r2SCAN+rVV10 gives PdPtP₄ (P2₁/c, #14) (remark: without LO-TO splitting) a highest phonon wavenumber at q = 0 (without LO–TO splitting) of 504 cm^-1.
DFT-PBEsol gives vacancy-ordered double perovskite Cs₂TeI₆ ((001)-plane biaxial strain: +2.4%) (remark: without LO-TO splitting) a highest phonon wavenumber at q = 0 (without LO–TO splitting) of 162 cm^-1.
DFT-PBEsol gives ordered In₀.₅Ga₀.₅N (R3m, #160) (+1.2% [0001] uniaxial strain) (remark: without LO-TO splitting) a highest phonon wavenumber at q = 0 (without LO–TO splitting) of 638 cm^-1.
DFT-PBEsol predicts that cubic BaZrO₃ (remark: without LO-TO splitting) has a highest phonon wavenumber at q = 0 (without LO–TO splitting) of 502 cm^-1. Experimentally, it has a highest zone-centre phonon of 516 cm⁻¹ (cubic perovskite, single crystal, infrared reflectivity with Kramers-Kronig analysis).
MACE-MPA-0 (machine-learned potential) gives Mg₄Ni₃ (C2/m, #12) (remark: without LO-TO splitting) a highest phonon wavenumber at q = 0 (without LO–TO splitting) of 301 cm^-1.
DFT-PBEsol gives AlBP2 (P-4m2) (at 10 GPa) (remark: without LO-TO splitting) a highest phonon wavenumber at q = 0 (without LO–TO splitting) of 715 cm^-1.
DFT-r2SCAN predicts that alpha-GeTe (R3m) (-3% biaxial strain in the (0001) plane) (remark: without LO-TO splitting) has a highest phonon wavenumber at q = 0 (without LO–TO splitting) of 178 cm^-1. Experimentally, unstrained GeTe (rhombohedral, R3m) has a highest zone-centre phonon of 122 cm⁻¹ (A1 mode, Raman).
r2SCAN+rVV10 predicts that KHg(CN)2I (Cmcm) (remark: without LO-TO splitting) has a highest phonon wavenumber at q = 0 (without LO–TO splitting) of 2240 cm^-1.
r2SCAN+rVV10 gives Tl₃MoH₅TeO₉ (P1, #1) (remark: without LO-TO splitting) a highest phonon wavenumber at q = 0 (without LO–TO splitting) of 3465 cm^-1.
DFT-r2SCAN predicts that AlB2-type YB₂ (P6/mmm, #191) (+2% [11-20] uniaxial strain) (remark: without LO-TO splitting) has a highest phonon wavenumber at q = 0 (without LO–TO splitting) of 646 cm^-1.
DFT-HSE06 predicts that sulvanite Cu₃NbSe₄ (P-43m, #215) (remark: without LO-TO splitting) has a highest phonon wavenumber at q = 0 (without LO–TO splitting) of 322 cm^-1.
DFT-r2SCAN predicts that Na₃Sc(BO₃)₂ (P-3m1, #164) (remark: without LO-TO splitting) has a highest phonon wavenumber at q = 0 (without LO–TO splitting) of 1255 cm^-1.
DFT-PBEsol predicts that MgAgAs-type YAuPb (remark: without LO-TO splitting) has a highest phonon wavenumber at q = 0 (without LO–TO splitting) of 150 cm^-1.
DFT-PBEsol predicts that Ga₂Se₃ (R-3c, #167) (remark: without LO-TO splitting) has a highest phonon wavenumber at q = 0 (without LO–TO splitting) of 222 cm^-1.
MEAM (force field) gives NiTi₂ (P-3m1, #164) (remark: without LO-TO splitting) a highest phonon wavenumber at q = 0 (without LO–TO splitting) of 241 cm^-1.
DFT-PBEsol predicts that CdZn₂Sb₂ (P-3m1, #164) (remark: without LO-TO splitting) has a highest phonon wavenumber at q = 0 (without LO–TO splitting) of 159 cm^-1.
DFT-PBEsol predicts that YInN₂ (P3m1, #156) (remark: without LO-TO splitting) has a highest phonon wavenumber at q = 0 (without LO–TO splitting) of 523 cm^-1.
r2SCAN+rVV10 predicts that TbBiTe₃ (R-3m, #166) (remark: without LO-TO splitting) has a highest phonon wavenumber at q = 0 (without LO–TO splitting) of 159 cm^-1.
DFT-r2SCAN gives Zr2MoC (P63/mmc) (remark: without LO-TO splitting) a highest phonon wavenumber at q = 0 (without LO–TO splitting) of 516 cm^-1.
DFT-PBEsol predicts that antifluorite K₂Se (Fm-3m, #225) (at 4 gigapascals) (remark: without LO-TO splitting) has a highest phonon wavenumber at q = 0 (without LO–TO splitting) of 165 cm^-1.
DFT-PBEsol predicts that PtSnO₂ (R-3m, #166) (remark: without LO-TO splitting) has a highest phonon wavenumber at q = 0 (without LO–TO splitting) of 490 cm^-1.
DFT-PBEsol gives ordered In₀.₅Al₀.₅N (R3m, #160) ((0001)-plane biaxial strain: +0.8%) (remark: without LO-TO splitting) a highest phonon wavenumber at q = 0 (without LO–TO splitting) of 710 cm^-1.
DFT-r2SCAN gives YAlSe₃ (C2/m, #12) (remark: without LO-TO splitting) a highest phonon wavenumber at q = 0 (without LO–TO splitting) of 388 cm^-1.
PBE+D3(BJ) predicts that BaAlGeH (P3m1, #156) (at 4 gigapascals) (remark: without LO-TO splitting) has a highest phonon wavenumber at q = 0 (without LO–TO splitting) of 1286 cm^-1. In the lab, BaAlGeH (P3m1) at ambient pressure shows a highest zone-centre phonon of 1250 cm⁻¹ (powder, infrared and inelastic neutron scattering).